First-principles data

[GGA-PBEsol] CuGePSe [R3m]: volume = 20 Å^3/atom
[MS2] cubic lanthanum dihydride: volume = 15 Å^3/atom [observed: volume = 15.09 Å³/atom (diffraction)]
[r²SCAN+rVV10] C7H5ClN2O3 [P21/c]: average volume of carbon atoms by Bader partitioning = 9.1 Å³, average volume of hydrogen atoms by Bader partitioning = 4.5 Å³, average volume of oxygen atoms by Bader partitioning = 16.2 Å³, average volume of nitrogen atoms by Bader partitioning = 11.9 Å³, average volume of chlorine atoms by Bader partitioning = 29.0 Å³
[r²SCAN] Ag4Ca3Ge4 [Immm]: Ca 3d partial density of states at the Fermi level per eV per Ca atom = 0.36, Ag 4d partial density of states at the Fermi level per eV per Ag atom = 0.11, Ge 4s partial density of states at the Fermi level per eV per Ge atom = 0.024, Ge 4p partial density of states at the Fermi level per eV per Ge atom = 0.72
[PBE0] baddeleyite (zirconium oxide), Ca(Zr)–Ca(Zr) center: binding energy (positive means attraction) for Ca(Zr)′′ + Ca(Zr)′′ → (Ca(Zr)–Ca(Zr))′′′′ = -0.65 eV
[r²SCAN] Sn2Nb [Fddd]: elastic shear modulus = 49.2 GPa, Young modulus = 127 GPa, ν = 0.30, crystallographic density D_x = 8.12 g/cc, B = 104 GPa, A_U = 0.21 [observed: density = 8.08 g/cm³]
[r²SCAN+rVV10] WC (10-10) [P-6m2] on a BaSrTi2O6 (110) [I4mm] [perovskite (100)] substrate: minimum atom–atom distance between film and substrate = 2.10 Å, interface dipole potential = 0.18 eV
[DFT-LDA] AlIn4PSb4 [R3m]: D(E) averaged from about 0.2 eV below to about 0.2 eV above E_F = 0.051 states/eV per atom